| Compound | Space group | Case | observed | Method | Remark | Result |
|---|---|---|---|---|---|---|
| IrPtGe | F-43m | - | - | r²SCAN | - | electrons per atom (filled shells, Ge 4p) 2.8; band centre from the Fermi level (filled shells, Ge 4p) -5.06 eV |
| ordered BaHf0.5Zr0.5Sn2O7 | C2 | - | - | r²SCAN | - | energy of mixing from BaZrSn2O7 and BaHfSn2O7 in the C2 structure 0.180 meV/atom |
| Hf2ZrS4Se2 | P-3m1 | neutral zirconium interstitial (Zr_i), 36-atom supercell, elemental reference states | - | LDA | doubtful: it includes the strain energy of another functional's geometry | defect formation energy -2.51 eV |
| YMnAlO5 | Pbam | - | - | r²SCAN+U | - | nearest neighbours (Al–O) 1.79 Å; nearest neighbours (Mn–O) 1.88 Å; nearest neighbours (Y–O) 2.31 Å |
| Y2VPt3Si4 (yttrium vanadium platinum silicide) | P-4m2 | - | - | r²SCAN | - | shear modulus 64.9 GPa; Young's modulus 171 GPa; Poisson ratio 0.32; density 8.92 g/cm³; hydrostatic bulk modulus 154 GPa; universal anisotropy index 0.13 |
| amorphous La–Si–Al–Zr–O (23.1 at.% La, 8.3 at.% Si, 4.2 at.% Al, 2.3 at.% Zr and 62.1 at.% O) | - | - | - | r²SCAN+rVV10 | a learned potential made the glass | harmonic heat capacity (500 K) 0.465 J/(g K); harmonic heat capacity (600 K) 0.480 J/(g K) |
| intermetallic Mg2LuAg | F-43m | - | - | PET-OMAD-S (machine-learned potential) | without LO-TO splitting | top optical phonon 243 cm⁻¹ |
| amorphous C:H (80 at.% C and 20 at.% H, 2.310 g/cm3) | - | - | - | r²SCAN+rVV10 | a learned potential made the glass | Cahill-Pohl minimum thermal conductivity at 300 K 1.9 W/(m K); Cahill-Pohl minimum thermal conductivity at high temperature 4.0 W/(m K); longitudinal speed of sound 12.2 km/s; transverse speed of sound 7.12 km/s |
| Ti2SiCrC4 | P3m1 | - | - | r²SCAN | - | density 3.914 g/cm³; mean distance to the nearest neighbour 1.947 Å; lattice constant a 3.216 Å; lattice constant c 10.60 Å; mean distance from the Cr site to its 4 nearest neighbours 1.937 Å |
| BaAg2F6 (barium silver fluoride) | C2/c | - | - | r²SCAN | - | largest spin moment within a sphere 0.53 μB; best other order less best altermagnet -11 meV per magnetic atom |
| Tl3PS4 | Pnma | - | volume = 26.53 Å³/atom (diffraction) | HSEsol | - | volume 26.5 Å³ per atom |
| monoclinic hafnium oxide | - | defect pair of a hafnium-site vacancy and a hydrogen interstitial defect (V_Hf–H_i) | - | PBE0 | v_Hf(-4) may not be converged | binding energy (positive if they attract) (v_Hf(-4) + H_i(+1) → v_Hf–H_i(-3)) 2.64 eV |